First-principles data

With r2SCAN+rVV10 with HSE06 band edges, we obtain for the ZnTe(110) [F-43m]/Na3OCl(110) [Pm-3m] heterointerface a valence offset (film less substrate) of 2.00 eV and a conduction offset (film less substrate) of 0.37 eV. Calculations on cobalt metastannate (CoSnO3) (space group R-3, #148) with r2SCAN+U yield a rms displacement along one axis at 0 K (Co) of 0.040 Å, a rms displacement along one axis at 0 K (Sn) of 0.030 Å and a rms displacement along one axis at 0 K (O) of 0.053 Å. Calculations on Nb2CrRh9 (space group P4/mmm, #123) with r²SCAN yield a states at the Fermi level of 0.69 per eV per atom. Calculations on Rb3NdAc2Te6 (space group C2/m, #12) with r2SCAN+rVV10 yield a mean electron mass of 0.52 m_e. With r2SCAN with HSE06 band edges, we obtain for SiGe(100) contacted by Zn an electron barrier of 0.720 eV and a hole barrier of 0.314 eV. With r2SCAN+rVV10, we obtain for CdS(10-10) [P63mc] on Ge(111) [Fd-3m] a work of separation of 1.25 J/m², a shortest distance across of 2.38 Å and an interface dipole of -0.152 eV. Calculations on InGa4Al (space group C2/m, #12) with r²SCAN yield a plasma frequency of 7.93 eV, a rms Fermi velocity of 11.6 ×10⁵ m/s, a resistivity times mean free path of 9.74 ×10⁻¹⁶ Ω m², a lowest plasma frequency of 6.89 eV, a highest plasma frequency of 8.82 eV and a resistivity times mean free path along best axis of 8.34 ×10⁻¹⁶ Ω m². With r²SCAN, we obtain for Li2Ga2GeS6 (space group Fdd2, #43) (remark: signs depend on the cell's orientation) an ions' part of the Pockels coefficient (r51) of -0.58 pm/V, an ions' part of the Pockels coefficient (r33) of 0.73 pm/V, an ions' part of the Pockels coefficient (r13) of 0.55 pm/V, an ions' part of the Pockels coefficient (r23) of -0.16 pm/V and an ions' part of the Pockels coefficient (r42) of -0.26 pm/V. With r²SCAN, we obtain for Cu7Ge3 (space group C2/m, #12) an energy of formation of 0.09 eV/atom. Calculations on antimony telluroiodide (SbTeI) (space group C2/m, #12) with GGA-PBE yield an energy of formation of -0.23 eV/atom. Experiment gives it a formation enthalpy of -55.9 kJ/mol (at 298 K, by electromotive force measurements). With r²SCAN, we obtain for Mg3Pd2Ag3 (space group P-62m, #189) an interband ε2 (3 eV) of 6.7 and an interband ε2 (5 eV) of 3.2. With r²SCAN, we obtain for FeNi (space group R-3m, #166) an energy of formation of 0.00 eV/atom. With r²SCAN, we obtain for VCo4Ga3 (space group Cmmm, #65) (Cmmm ordered phase, 42% dissimilar pairs) a volume of 11.7 Å³/atom. With r²SCAN, we obtain for SrInAsO (space group P63mc, #186) (remark: signs depend on the cell's orientation) a piezoelectric stress coefficient (e15) of 0.46 C/m², a piezoelectric stress coefficient (e31) of 0.45 C/m² and a piezoelectric stress coefficient (e33) of -0.13 C/m². With PBEsol+SOC, we obtain for HfTiB4 (space group P6/mmm, #191) a plasma energy (a) of 4.2 eV and a plasma energy (c) of 3.6 eV. Calculations on Tm2MgSe4 spinel with r2SCAN+rVV10 and r2SCAN yield a strongest infrared line of 133 cm-1, a strongest infrared line's intensity of 971 km/mol, a total infrared intensity of 1997 km/mol and a highest polar longitudinal frequency of 293 cm-1. Calculations on amorphous ZrO2 with a crystalline NbWC2 overlayer, interfacial oxygen 7 nm⁻² with r²SCAN (remark: a learned potential made the glass; this method failed its lab check) yield an effective work function of 4.180 eV. Calculations on TiNiRhPd (space group Pmmm, #47) with r²SCAN yield a log moment slope with log volume of 1.77 and a hydrostatic bulk modulus of 215 GPa. With r2SCAN+rVV10 and r2SCAN, we obtain for dibasic lead sulfate (Pb3O2(SO4)) (space group P21/m, #11) a strongest infrared line of 1137 cm-1, a strongest infrared line's intensity of 1253 km/mol, a total infrared intensity of 7763 km/mol and a highest polar longitudinal frequency of 1182 cm-1. Calculations on scheelite strontium tungstate (space group I41/a, #88) with r²SCAN yield an energy of formation of -2.89 eV/atom. As measured, it has a formation enthalpy of -398.3 kcal/mol (298 K). Calculations on Pr2Ir3Al (space group P63/mmc) with r²SCAN yield a bulk modulus of 159 GPa. With GGA-PBEsol, we obtain for RbKH2I4 (space group I222, #23) (remark: without LO-TO splitting) a top optical phonon of 896 cm-1. With r2SCAN+rVV10, we obtain for Li2CaGeBr6 (space group C2/c, #15) an energy above hull of 28 meV/atom, a cohesive energy of 3.37 eV/atom and a density of 3.52 g/cm³. Calculations on C10H16N2O4 (space group P21/c) with r2SCAN+rVV10 shifted to the HSE06 gap yield a refractive index at long wavelengths of 1.61, an electronic permittivity of 2.60, a refractive index at 589 nm of 1.63, a birefringence at long wavelengths of 0.125, a birefringence at 589 nm of 0.131 and a Abbe number of 40.